Calculated properties

CaTi2SnO6 [Pmc21], (010) surface by r²SCAN+rVV10 => surface energy per unit area 1.2 J/m²
YPd6In5 [Cmmm, #65] by r²SCAN => imaginary dielectric function ε2 (interband only) at 3 eV 9.1, imaginary dielectric function ε2 (interband only) at 5 eV 7.6
B2CS [I-42d, #122], S_i, growth conditions most conducive to defect formation by r²SCAN with HSE06 band edges => defect formation energy at the valence band maximum (q = +1) 8.07 eV, defect formation energy at the valence band maximum (q = 0) 9.32 eV
BaAlOsO6 [P312] by HSE => calculated E_gap 1.8 eV
interface of InGaP (In fraction 0.9375) with In0.5Ga0.5As0.75P0.25, (001) orientation, at the in-plane lattice constant of In0.3125Ga0.6875As by HSE06 with spin–orbit coupling => electron barrier from In0.9375Ga0.0625P into In0.5Ga0.5As0.75P0.25 -0.123 eV, hole barrier from In0.9375Ga0.0625P into In0.5Ga0.5As0.75P0.25 -0.331 eV, calculated bandgap of In0.9375Ga0.0625P 1.428 eV, calculated bandgap of In0.5Ga0.5As0.75P0.25 0.975 eV
GaAlP2 [P-4m2, #115], H_i by r²SCAN with HSE06 band edges => (1+/1-) level relative to the valence band maximum 1.20 eV, (1+/1-) level's depth below the conduction band minimum 1.09 eV
interface of InGaAs (In fraction 0.8125) with In0.125Al0.75Ga0.125As0.5Sb0.5, (001) orientation, at the in-plane lattice constant of In0.75Al0.25As by HSE06 with spin–orbit coupling => hole barrier from In0.8125Ga0.1875As into In0.125Al0.75Ga0.125As0.5Sb0.5 -0.0237 eV, calculated bandgap of In0.8125Ga0.1875As 0.406 eV
NaVO3 [Cc] by r²SCAN => mean atomic volume 11 A^3/atom; vs observed: NaVO3 (Pnma): volume = 13.85 Å³/atom (diffraction)
(10-10) Th2TcAl3 surface [P6_3/mmc, #194] by r²SCAN => surface energy per unit area 1.4 J/m²
K3InP2 [Ibam, #72], absolute temperature 300 K by r²SCAN+rVV10 => Λ_median of heat-carrying phonons 14 nm, median vg of heat-carrying phonons 1.8 km/s, median relaxation time of heat-carrying phonons 7.4 ps
Ti6PtSb [Pm-3, #200] by r²SCAN => total magnetic moment per atom 0.0 μ_B/atom
CaMg2Ga2N4 [Cm, #8], absolute temperature 600 K by r²SCAN => cubic anharmonicity of the forces at classical thermal amplitudes as a percentage of the harmonic term 23, four-phonon share of heat-carrying phonon scattering in per cent 10, percentage of κ_lat carried by phonon coherences 10
BaGe2 [R-3m, #166] by SCAN => mean atomic volume 29 A^3/atom; vs observed: BaGe2 (I41/amd): volume = 27.76 Å³/atom (diffraction)
CaGa4 [I4/mmm, #139] by vdW-DF => mean atomic volume 22 A^3/atom
TlSrPuCl6 [P-31c, #163] by r²SCAN+rVV10 => mean atomic volume 33 A^3/atom
Ga2Se5 [I4/m, #87], absolute temperature 300 K by r²SCAN+rVV10 => κph 3.7 W m-1 K-1, lattice thermal conductivity κ_pure of isotopically pure material 3.7 W m-1 K-1, lattice thermal conductivity κL for 100 nm grains 2.2 W m-1 K-1, phonon thermal diffusivity Dph 2.3 mm²/s, constant-volume heat capacity 1.62 MJ/(m³ K), anharmonic phonon line width in % of frequency (heat-capacity-weighted average) 2.0
LaCuS2 [P3m1, #156], sheared by +1.5% between the [0001] and [1-100] axes by r²SCAN => lowest optical phonon frequency at Γ (imaginary shown as negative) 50.41 1/cm
Ni3O(OH)4 [Pnma, #62], temperature: 300 by Boltzmann equation in r²SCAN+U => average phonon linewidth-to-frequency ratio at room temperature from the Boltzmann transport equation with r2SCAN+U 59.1 %
NaMoCl6 [R-3, #148], [0001] axis strained uniaxially by +2% by PET-OMat-S (machine-learned potential) => mean atomic volume 28 A^3/atom
MgZrPdAg [F-43m, #216] by r²SCAN => average QTAIM atomic volume of Mg 6.0 Å3, average QTAIM atomic volume of Zr 14.9 Å3, average QTAIM atomic volume of Pd 26.9 Å3, average QTAIM atomic volume of Ag 24.8 Å3
YPd4Ga2 [P42/mnm] by r²SCAN => width of the energy range where the principal components of Re ε differ in sign 0.00 eV, mean imaginary part of the interband dielectric function from 800 to 2500 nm 41
AcTcO4F2 [P1, #1] by r²SCAN shifted to the HSE06 gap => optical absorption edge at 1 μm⁻¹ (direct transitions only) 4.91 eV, calculated absorption threshold measured from the band-gap energy 0.01 eV, optical absorption edge at 10 μm⁻¹ (direct transitions only) 5.00 eV, 589 nm absorption coefficient due to k-conserving transitions 0.00 per μm, photovoltaic efficiency limit of a 0.5 μm film from direct optical transitions 0.0 %
SrZnAsF [P4/nmm, #129] by AFQMC on cohesion (against r²SCAN) => auxiliary-field quantum Monte Carlo correction to the cohesive energy -0.13 eV per atom
zinc-blende GaP [F-43m], Mg on Ga's site next to O on P's site by r²SCAN => Eb (isolated defects minus complex) for (Mg_Ga-O_P)^{×} formed from Mg_Ga′ + O_P^{•} 1.40 eV, Eb (isolated defects minus complex) for (Mg_Ga-O_P)′ formed from Mg_Ga′ + O_P^{×} 1.10 eV, Eb (isolated defects minus complex) for (Mg_Ga-O_P)′′ formed from Mg_Ga′ + O_P′ 0.75 eV
Rb2TiO3 [Cmce] by r²SCAN with spin–orbit coupling => hole-band spin splitting 0.00 meV, valence-band spin-splitting strength αv 0.00 eV Å, magnitude of the conduction-band spin splitting 0.00 meV, CB spin-splitting coefficient α 0.00 eV Å
Cs2OsBr5Cl [I4mm] by r²SCAN+rVV10 => energy above the convex hull 1 meV per atom, cohesive energy of the solid 3.30 eV per atom, density 5.06 g/cm³, formation energy per atom including spin-orbit coupling -1.205 eV per atom
C20H26N4O6S2 [P-1] by r²SCAN+rVV10 => mean atomic volume 10 A^3/atom
IrPd4Zn5 [P4/mmm, #123] by r²SCAN => imaginary dielectric function ε2 (interband only) at 3 eV 9.9, imaginary dielectric function ε2 (interband only) at 5 eV 6.7
FrNiFeF6 [Imma, #74] by HSE => maximum absolute local magnetic moment on Fe (atomic-sphere integration) 4.11 Bohr magnetons, maximum absolute local magnetic moment on Ni (atomic-sphere integration) 1.75 Bohr magnetons, maximum absolute local magnetic moment on F (atomic-sphere integration) 0.14 Bohr magnetons
KNa2RhF6 [P21/c] by r²SCAN => r2SCAN gap without SOC 2.80 eV
ErCu2Ga2 [I4/mmm], spin-orbit: if heavy by phonons alone in r²SCAN, at 300 K => electron-phonon resistivity ρe-ph at room temperature 16.62 μΩ·cm, r2SCAN electron mean free path at room temperature, including any spin-orbit correction 6.5 nm
BaCuZnSi2 [I-4m2, #119] by r²SCAN => shortest Si–Si distance 2.49 Å, NN Cu–Si separation 2.55 Å, NN Zn–Si separation 2.55 Å, NN Ba–Si separation 3.34 Å